Computed values

Calculations on rock-salt zirconium(IV) carbide (ZrC) with r²SCAN yield a mean linear expansion coefficient α at room temperature of 5.664 ×10⁻⁶ K⁻¹, a thermodynamic Grüneisen parameter γ_th at room temperature of 1.631, a C_p at room temperature of 38.18 J/(mol K) and a 298.15 K entropy of 33.80 J/(mol K). Experimentally, it has a linear thermal expansion coefficient of 6.93 10⁻⁶/K (face-centred cubic), a heat capacity of 38 J/(mol K) and a standard entropy of 33.3 J/(mol K) (298 K).

Calculations on SiTeS (I212121) with PBEsol yield a mean linear expansion coefficient α at room temperature of 10.92 ×10⁻⁶ K⁻¹, a thermodynamic Grüneisen parameter γ_th at room temperature of 0.489, a C_p at room temperature of 66.06 J/(mol K) and a 298.15 K entropy of 97.80 J/(mol K).

Calculations on chalcopyrite CdGeP2 (I-42d) with PET-OMAD-S (machine-learned potential) yield a mean linear expansion coefficient α at room temperature of 5.131 ×10⁻⁶ K⁻¹, a thermodynamic Grüneisen parameter γ_th at room temperature of 0.656, a C_p at room temperature of 89.64 J/(mol K) and a 298.15 K entropy of 123.12 J/(mol K). When CdGeP2 (I-42d) is measured, the linear thermal expansion coefficient is 3.2 10⁻⁶/K (300 K) and the standard entropy is 135.6 J/(mol K).

Calculations on ordered YSb0.5As0.5 (P4/mmm) with r²SCAN yield a mean linear expansion coefficient α at room temperature of 10.88 ×10⁻⁶ K⁻¹, a thermodynamic Grüneisen parameter γ_th at room temperature of 1.593, a C_p at room temperature of 48.72 J/(mol K) and a 298.15 K entropy of 74.44 J/(mol K).